Formula & Symmetry & Case & experiment & Functional & Volume [Å³ per atom] \\
\hline
Mo1 Nb2 Se8 & C2/m & - & - & DFT-PBEsol & 28.8 \\
NZP-type RbZr$_2$(AsO$_4$)$_3$ & - & - & - & DFT-r2SCAN & 16.5 \\
Ge1 Li2 S3 & Cc & - & - & DFT-PBEsol & 20.0 \\
NaCaMgFeSi4O12 & C2 & - & - & r²SCAN+U & 10.9 \\
ordered Ta$_{0.5}$Nb$_{0.5}$As$_2$ & P2/c & superlattice with a 2 + 2 repeat & - & LAK & 18.7 \\
S2 Sb2 Te1 & C2/m & - & - & optB86b-vdW & 26.9 \\
La17 O36 Sb1 Sc6 & P1 & - & - & DFT-HSE06 & 16.4 \\
In1 P1 Ti2 & P$\bar{6}$m2 & - & - & DFT-r2SCAN & 18.4 \\
Hf3 Si3 Ti2 & P6$_3$/mcm & - & - & DFT-r2SCAN & 16.9 \\
antifluorite K$_2$Te & - & - & volume 46.50 Å³/atom (diffraction) & BEEF-vdW & 47.8 \\
Co2 La6 Zn1 & Immm & - & - & DFT-r2SCAN & 27.9 \\
Tl2Mg2Mo3O12 & P213 & - & - & DFT-r2SCAN & 16.4 \\